DFT results

When CaBe2(BO3)2 (#2) is calculated with DFT (r2SCAN), the density is 2.80 g/cm³, the energy above competing phases is 43 meV/atom and the cohesive energy is 6.46 eV/atom.
When TlInSn2S4 (#12) is calculated with derived from perturbation theory for the dielectric response (r2SCAN), the largest principal refractive index is 3.23 and the mean Born charge of In is 3.94 e.
We ran DFT-PBEsol on a C-for-N substitution (C_N) in B1 ZrN (1 of 16 replaced) and found that its lattice constant a is 4.560 Å, its mean distance from the doped site to its 6 nearest neighbours is 2.269 Å and its change in volume per atom is 0.496 %.
We ran PBEsol on HSE06 bands + SOC on ordered Mg0.5Zn0.5O (#156) (+1.5% (0001) biaxial strain) and found that its electron mobility at 300 K (mean over directions) is 168.6 cm²/(V s), its electron mobility at 300 K (in the strained plane, on average) is 196.4 cm²/(V s) and its electron mobility at 300 K (normal to the strained plane) is 112.9 cm²/(V s).
When the (110) face of chalcopyrite CuTlSe2 (6.2 Å thin film) is calculated with DFT-PBEsol, the mean distance to the nearest neighbour is 2.403 Å, the distance between the film's outermost nuclei is 4.482 Å and the shortest distance between two atoms is 2.306 Å.
When AlBP2 (#115) (biaxially strained by -2.25% in the (110) plane, cell otherwise fixed) is calculated with DFT-PBE, the lowest optical phonon at the zone centre (negative if imaginary) is 177.8 cm⁻¹.
When LiV2F7 (#15) is calculated with r2SCAN+U (remark: the magnetic order is undecided), the net magnetic moment is 0.4 μB per atom.
We ran hybrid DFT (HSE06) on Zn(IO3)(OH) (Cc) and found that its calculated band gap is 5.0 eV.
We ran DFT-PBEsol on ordered MoSb0.5P0.5 (#187) and found that its formation energy is -0.3 eV per atom.
We ran PBE+D3(BJ) on a sheet of Bi2SSe2 (R-3m) (2 layers) and found that its cleavage energy is 0.4 J/m².
We ran DFT-PBEsol on AgAlS2 (#156) (-0.75% strain applied along the [0001] axis) and found that its volume is 18 Å³ per atom. Measurements on unstrained AgAlS2 (P3m1) find a volume of 18.14 Å³/atom (diffraction).
We ran r2SCAN with independent particles and HSE06's gap, at long wavelengths on Hg3TiMoO2F8 (P-1) and found that its long-wave birefringence by independent particles is 0.450 and its long-wave refractive index by independent particles is 2.01.
When Ti2RuCu (P4mm) is calculated with PET-OMat-S (machine-learned potential), the elastic constant C44 is 78.77 GPa, the Poisson's ratio (Hill average) is 0.323, the longitudinal speed of sound in a polycrystal is 5.612 km/s, the transverse speed of sound in a polycrystal is 2.869 km/s and the elastic Debye temperature is 391.5 K.
We ran r2SCAN+rVV10 on SrMgBe2H8 (#147) and found that its density is 1.92 g/cm³, its energy above competing phases is 4 meV/atom and its cohesive energy is 2.88 eV/atom.
When ReZn (#166) is calculated with DFT (r2SCAN), the density is 14.62 g/cm³, the cohesive energy is 4.27 eV/atom and the states at Fermi level is 0.54 per eV per atom.
We ran DFT-PBEsol on BaSe3 (#113) and found that its lattice constant a is 7.221 Å, its lattice constant c is 4.134 Å, its density is 5.766 g/cm³ and its mean distance to the nearest neighbour is 2.630 Å. When it is measured, a = 7.28, c = 4.25 Å (powder, Guinier X-ray diffraction) and the density is 5.52 g/cm³ (BaS3 type, X-ray powder diffraction).
We ran hybrid DFT (HSE06) on the (11-20) face of MgSnN2 (#160) (10.1 Å thin film) and found that its surface electron affinity is 4.3 eV.
When NaF (#84) is calculated with r2SCAN+rVV10 (remark: without LO-TO splitting), the highest zone-center phonon frequency is 404 cm⁻¹. As measured, NaF (Fm-3m) has a highest zone-centre phonon of 250.5 cm⁻¹.
We ran MS2 on RbYS2 (#166) and found that its calculated band gap is 2.7 eV. Experiment gives RbYS2 (R-3m) an optical gap of 4.04 eV (at room temperature, from photoluminescence excitation spectra, on an Eu-doped single crystal).
We ran the RPA on formation and cohesion (on PBEsol's orbitals) on SrSb (#187) and found that its formation energy by the RPA is -1.07 eV per atom and its cohesive energy by the RPA is 3.17 eV per atom.
We ran PET-OMAD-S+D3(BJ) (machine-learned potential) on fluorite-type BaF2 and found that its volume is 19 Å³ per atom. Experimentally, it has a volume of 19.86 Å³/atom (diffraction).
When Hg6TaTe4F9 (P3m1) is calculated with DFT (r2SCAN), the volume is 26 Å³ per atom.
When NaMnSi2O6 (#15) is calculated with r2SCAN+rVV10, the density is 3.64 g/cm³, the energy above competing phases is -24 meV/atom and the cohesive energy is 5.85 eV/atom. Experimentally, it has a density of 3.61 g/cm³ (namansilite (pyroxene)).
We ran rigid-ion Morse (force field) on Ba3Ti2SnO9 (#123) (at p = 4 GPa) and found that its volume is 13 Å³ per atom.
When a Cl-for-C substitution (Cl_C) in WC (#71) (doped at 1 in 16, biaxially strained by -1.5% in the (110) plane) is calculated with DFT-PBEsol, the lattice constant a is 3.026 Å, the lattice constant b is 3.226 Å, the lattice constant c is 4.280 Å, the mean distance from the doped site to its 6 nearest neighbours is 2.468 Å and the change in volume per atom is 3.578 %.
When Tl2SnF6 (#164) is calculated with hybrid DFT (HSE06), the calculated band gap is 5.8 eV.
When RaNi2As2 (#139) is calculated with DFT (r2SCAN), the formation energy is -0.7 eV per atom.
We ran r2SCAN+rVV10 on Ta3SI7 (P-3m1) and found that its density is 7.20 g/cm³, its energy above competing phases is 12 meV/atom and its cohesive energy is 4.12 eV/atom.
When CaB2C2 (#140) is calculated with the RPA on formation and cohesion (on PBEsol's orbitals), the formation energy by the RPA is -0.41 eV per atom and the cohesive energy by the RPA is 5.69 eV per atom.
When IrSe2 (P42/mnm) is calculated with DFT (r2SCAN), the formation energy is -0.1 eV per atom.
We ran LAK on KNaLiP (#11) and found that its formation energy is -0.5 eV per atom.
When Ni3PdS4 (P42/m) is calculated with DFT (r2SCAN), the density is 5.63 g/cm³, the energy above competing phases is 103 meV/atom, the cohesive energy is 4.12 eV/atom and the states at Fermi level is 0.10 per eV per atom.